| crystal | symmetry | system | theory | result | lab value |
|---|---|---|---|---|---|
| Sr2GdO4 | Pbam, no. 55 | temp. 600 K | r²SCAN | a-axis phonon thermal conductivity κph 2.3 W/m-K; lattice thermal conductivity along [010] 2.4 W/m-K; lattice thermal conductivity κl in the c direction 3.4 W/m-K | - |
| Sc2MgIr5B2 | P4/mbm, no. 127 | - | r²SCAN | imaginary part of the interband dielectric function at 0.5 eV 22; imaginary part of the interband dielectric function at 0.75 eV 14; imaginary part of the interband dielectric function at 1 eV 14; imaginary part of the interband dielectric function at 1.25 eV 14; imaginary part of the interband dielectric function at 1.5 eV 20; imaginary part of the interband dielectric function at 2 eV 24 | - |
| zircon-type ZrSiO4(101)–W(110) interface | - | - | r2SCAN+rVV10 with HSE06 band edges | electron Schottky barrier 2.22 eV | - |
| monolayer antimonene stacked on monolayer SnS | - | - | r2SCAN+rVV10 | interfacial binding energy (Eb) 18.38 meV/Å^2; interface spacing 3.395 Å; interface dipole energy 0.029 eV | - |
| BaErCuSe3 | Cmcm, no. 63 | - | r2SCAN+rVV10 | G 30.8 GPa; Young's modulus 78.0 GPa; Poisson's ratio (μ) 0.26; mass per unit volume 6.69 g/cm³; bulk modulus under hydrostatic loading 54.7 GPa; elastic anisotropy (universal index) 0.84 | - |
| Mg3Ti9O20 | P1, no. 1 | - | r2SCAN+U | bulk/shear modulus ratio 2.27; P-wave velocity VP 8.66 km/s; transverse sound velocity 4.56 km/s; average elastic wave velocity vm 5.10 km/s; TD 672 K; minimum phonon thermal conductivity 1.9 W/m-K | - |
| rock-salt CaO | Fm-3m, no. 225 | - | r²SCAN | wavenumber of the highest-lying longitudinal polar phonon 566 cm-1 | zone-centre LO phonon 577 cm⁻¹ |
| C10H9NO4 | P-1, no. 2 | - | r2SCAN+rVV10 | slope of Eg versus pressure -131 meV/GPa; calculated slope of Eg versus the natural logarithm of volume 1.77 eV; calculated aV (lowest direct gap) 1.61 eV; bulk modulus under hydrostatic loading 13.4 GPa | - |
| Fm-3m Na2Te(111) on R-3c Cr2O3(0001) | - | - | r2SCAN+rVV10 | work of separation per unit area 1.15 J m⁻²; minimum atom–atom distance between film and substrate 2.40 Å; interface dipole potential -1.13 eV | - |
| MnFeB2 | Pmn21, no. 31 | - | GGA-PBEsol | incompressibility 300 GPa | - |
| Ca2LaUO6 | Pc | - | HSE | calculated Eg 4.0 eV | - |
| KTaOBr4 | C2, no. 5 | - | r2SCAN+SOC | valence-band spin splitting 32 meV; valence-band spin-splitting constant 0.41 eV Å; CB spin splitting 30 meV | - |
| Rb2Pd4U6S17 | P4/mnc, no. 128 | - | r²SCAN | mass per unit volume 6.14 g/cm³ | - |
| Zr2AlSi3 | Amm2, no. 38 | - | r²SCAN | 4d orbital population per Zr atom (occupied states) 3.4; centre of gravity of the occupied Zr 4d states with respect to the Fermi energy -2.39 eV; 3p orbital population per Al atom (occupied states) 2.0; centre of gravity of the occupied Al 3p states with respect to the Fermi energy -3.56 eV; 3p orbital population per Si atom (occupied states) 2.8; centre of gravity of the occupied Si 3p states with respect to the Fermi energy -3.36 eV | - |
| Ba5P2OS | Cmc21 | - | r2SCAN+rVV10 | first-neighbor distance r(Ba–O) 2.47 Å; first-neighbor distance r(Ba–S) 3.03 Å; first-neighbor distance r(Ba–P) 3.28 Å | - |
| TiTeO3F2 | P21/m | - | r2SCAN+rVV10 | electron effective mass 4.50 m_0 | - |
| GaSe | Pnnm, no. 58 | - | r²SCAN | incompressibility 38 GPa | GaSe (P-6m2): bulk modulus 28.6 GPa (the Reuss average, which is a lower bound, from measured elastic constants) |
| ThGa2Si2 | P63/mmc, no. 194 | - | r²SCAN | net magnetization 0.0 μB/atom | - |
| PbZrO3 | Imma | - | r²SCAN | atomic volume 14 Å3/atom | PbZrO3 (Pbam): volume 14.25 Å³/atom (300 K, diffraction) |
| MgFeRh4Al2 | P4/mmm, no. 123 | - | r²SCAN | imaginary part of the interband dielectric function at 0.5 eV 19; imaginary part of the interband dielectric function at 0.75 eV 25; imaginary part of the interband dielectric function at 1 eV 26; imaginary part of the interband dielectric function at 1.25 eV 27; imaginary part of the interband dielectric function at 1.5 eV 24; imaginary part of the interband dielectric function at 2 eV 24 | - |
| Cs3UBr2Cl6 | C2/m, no. 12 | - | r2SCAN+U | ΔEf -2.0 eV/atom | - |
| Be2CdZnSe2S2 | C2, no. 5 | - | r²SCAN | low-frequency dielectric constant 9 | - |
| PdAg4Zn15 | P4/mmm, no. 123 | - | r²SCAN | average atomic basin volume of palladium from Bader analysis 17.7 Å³; average atomic basin volume of silver from Bader analysis 17.6 Å³; average atomic basin volume of zinc from Bader analysis 13.5 Å³ | - |
| FeRh2B | Pnma | - | r²SCAN | ΔEf -0.3 eV/atom | - |